Simulation summary

AgNi₂Sr₂ (space group Immm) by r2SCAN → G 21.7 GPa, Young's modulus E 57.6 GPa, transverse contraction ratio 0.33, crystallographic density Dx 6.02 g/cc, B 54.1 GPa, universal anisotropy index A^U 1.1
Al₄La₂O₉ (space group Pbam) by r2SCAN → G 75.1 GPa, Young's modulus E 190 GPa, transverse contraction ratio 0.27, crystallographic density Dx 4.84 g/cc, B 136 GPa, universal anisotropy index A^U 0.31
Mo₂Zr₃Ge₃ (space group P6₃/mcm) by r2SCAN → G 69 GPa, Young's modulus E 181 GPa
BiFeO3 (space group C2/c) by r²SCAN+U → G 66.0 GPa, Young's modulus E 167 GPa, transverse contraction ratio 0.26, crystallographic density Dx 8.36 g/cc, B 115 GPa, universal anisotropy index A^U 0.19 [experiment: BiFeO3 (R3c): density = 8.38 g/cm³ (bulk), bulk modulus = 100 GPa (powder, synchrotron XRD in a diamond anvil cell at room temperature)]
Sc4Se3S2 (space group C2/m) by r2SCAN → G 44.7 GPa, Young's modulus E 109 GPa, transverse contraction ratio 0.22, crystallographic density Dx 4.12 g/cc, B 65.9 GPa, universal anisotropy index A^U 0.44
PtAg₂O₄ (space group C2/m) by r2SCAN → G 27.5 GPa, Young's modulus E 74.3 GPa, transverse contraction ratio 0.35, crystallographic density Dx 8.74 g/cc, B 67.6 GPa, universal anisotropy index A^U 4.9
BiOsSe (space group P21/c) by r2SCAN → G 83.1 GPa, Young's modulus E 206 GPa, transverse contraction ratio 0.24, crystallographic density Dx 12.4 g/cc, B 130 GPa, universal anisotropy index A^U 0.32 [experiment: density = 12.54 g/cm³ (arsenopyrite type, 298 K, X-ray density)]
MnSeO₃ (space group Pnma) by r2SCAN → G 43 GPa, Young's modulus E 110 GPa
CdCu₂Ca₅ (space group I4/mcm) by r2SCAN → G 14.6 GPa, Young's modulus E 37.8 GPa, transverse contraction ratio 0.30, crystallographic density Dx 3.18 g/cc, B 30.8 GPa, universal anisotropy index A^U 0.25
GaCu₂Ni₃ (space group Cmmm) by r2SCAN → G 65.1 GPa, Young's modulus E 175 GPa, transverse contraction ratio 0.35, crystallographic density Dx 9.24 g/cc, B 191 GPa, universal anisotropy index A^U 3.9
RuS (space group P4/nmm) by r²SCAN+rVV10 → G 33.7 GPa, Young's modulus E 86.5 GPa, transverse contraction ratio 0.28, crystallographic density Dx 6.17 g/cc, B 36.1 GPa, universal anisotropy index A^U 11
C15 Ni₂La by r2SCAN → G 31 GPa, Young's modulus E 85 GPa